Calculated properties

| Formula | Space group | System | Functional | Remark | Result | experiment |
|---|---|---|---|---|---|---|
| orthorhombic PtGe2 | Pnnm | ε_[001] = +3.6%, uniaxial | r²SCAN | - | volume 18.0 Å³ per atom | unstrained PtGe2 (Pnnm): volume = 17.39 Å³/atom (diffraction) |
| amorphous Hf39Al26Ba21Y14 oxide | - | - | r2SCAN+rVV10 | a learned potential made the glass | density 6.401 g/cm³; Young's modulus 93.326 GPa; mean coordination of the cations 5.900; mean bond length 2.252 Å; formation energy -3.539 eV/atom | - |
| rhombohedral HfSrF6 | R-3m | fixed SrTiF6 cell | mTASK | - | calculated smallest direct gap 9.607 eV | - |
| rhombohedral PbGeO3 | R-3 | - | r²SCAN | - | electrons per atom (filled shells, Pb 6s) 1.8; band centre from the valence band top (filled shells, Pb 6s) -5.41 eV; electrons per atom (filled shells, Pb 6p) 1.0; band centre from the valence band top (filled shells, Pb 6p) -2.91 eV; electrons per atom (filled shells, Ge 4s) 0.5; band centre from the valence band top (filled shells, Ge 4s) -7.74 eV | - |
| tetragonal W3HfTa | I4mm | - | r²SCAN | doubtful | Drude plasma energy (along c) 4.909 eV | - |
| monoclinic FeMgNd2O6 | P21/c | - | r2SCAN+U | - | electron mass (at 15° from c) 8.1 m_e; electron mass (along b) 9.6 m_e; electron mass (at 15° from the normal to the bc plane) 14 m_e | - |
| Na2LiVS4 | Pmn21 | - | HSE | - | calculated least direct gap 2.21 eV; calculated band gap with spin-orbit coupling 2.21 eV | - |
| Ru3Ga2Al | Cmmm | (100) surface, 4.2 Å film | r²SCAN | - | mean distance to the nearest neighbour 2.467 Å; distance between the film's outermost nuclei 2.972 Å; shortest distance between two atoms 2.384 Å | - |